First-principles data

When Sc5Si2Te2 (space group Cmce) is calculated with r2SCAN meta-GGA, the rigidity modulus is 48 GPa and the elastic modulus is 119 GPa.
We ran r2SCAN meta-GGA on Ni3PtCu (space group C2/m) and found that its nearest-neighbour spacing d(Ni–Ni) is 2.32 Å and its first-neighbor distance r(Pt–Cu) is 2.51 Å.
When the (100) surface of PbFCl-type CeOCl (space group P4/nmm) (4.0 Å film) is calculated with MS0, the calculated electronic band gap is 0.90 eV. In experiments on bulk CeOCl (P4/nmm), the band gap is 3.05 eV (optical).
When ErTmF6 (space group Fm-3m) is calculated with r2SCAN meta-GGA (remark: 4f levels left out), the convex hull distance ΔE_hull is 99 meV atom⁻¹ and the density is 4.78 g/cm^3.
We ran r2SCAN meta-GGA on Co2NiGa4 (space group I4/mmm) and found that its magnitude of the Ni quadrupole coupling constant is 8.06 MHz, its highest nuclear quadrupole resonance frequency of nickel is 4.03 MHz, its principal EFG component Vzz at the Ga site is 8.77 ×10²¹ V/m², its Ga-site field-gradient asymmetry parameter is 0.20, its magnitude of the Ga quadrupole coupling constant is 36.3 MHz and its highest nuclear quadrupole resonance frequency of gallium is 18.3 MHz.
When Zn on Cu's site in AgCu2PSe4 (space group I-42m) is calculated with r2SCAN with HSE06 band edges (remark: further charges may be stable), the (0/+1) CTL above the VBM is 1.24 eV and the (0/+1) CTL below the CBM is 0.01 eV.
We ran r2SCAN meta-GGA on TlZnRhF6 (space group Imma) and found that its me* is 2.90 m_0.
We ran HSEsol on Ba2ZnUO6 (space group Fm-3m) and found that its formation energy is -2.97 eV atom⁻¹.
We ran r2SCAN+rVV10 with HSE06 band edges on the Sb_Sn defect in CaSn2F6 (space group P-1) (site 2i at 0.49 0.24 0.13) (remark: further charges may be stable) and found that its spectral width of the emission at T = 300 K (h⁺ capture, initial q = -1) is 0.60 eV.
We ran r2SCAN meta-GGA on TaVMn (space group Imma) (remark: doubtful: it includes the strain energy of another functional's geometry) and found that its formation energy is -0.11 eV atom⁻¹.
We ran r2SCAN meta-GGA on La3Pt2ZnIn3 (space group P-62m) and found that its color coordinate L* is 79, its a* is 1, its color parameter b* is 7 and its C* value in CIELAB color space is 7.
When Ag3AsS4 (space group Pmn21) is calculated with HSE06 hybrid DFT, the calculated electronic band gap is 1.71 eV.
We ran r2SCAN with HSE06 band edges on the Ti_Al defect in BaAl4O7 (space group Pmn21) (site 4b at 0.12 0.68 0.48) and found that its (0/+1) CTL above the VBM is 4.93 eV, its (0/+1) CTL below the CBM is 1.13 eV, its (-1/0) CTL above the VBM is 5.90 eV and its (-1/0) CTL below the CBM is 0.16 eV.
We ran HSE06 hybrid DFT on Y3LiCu2 (space group P4/mmm) (on the lattice of Y3PdCu2) and found that its density of states within about 0.2 eV of the Fermi energy is 0.489 states/eV per atom.
We ran HSE06 hybrid DFT on the (110) surface plane of TaNbCrRu (space group P4mm) (8.7 Å film) (remark: doubtful: the cells may be in different spin or electronic states, so their differences needn't come from the stated change) and found that its vacuum work function is 4.60 eV.
When Ag2HgSiSeS3 (space group Cm) is calculated with r2SCAN meta-GGA, the electron effective mass at 3° from the a axis is 0.16 m_0, the conduction-band effective mass along b is 0.19 m_0 and the effective electron mass at 3° to the ab-plane normal is 0.26 m_0.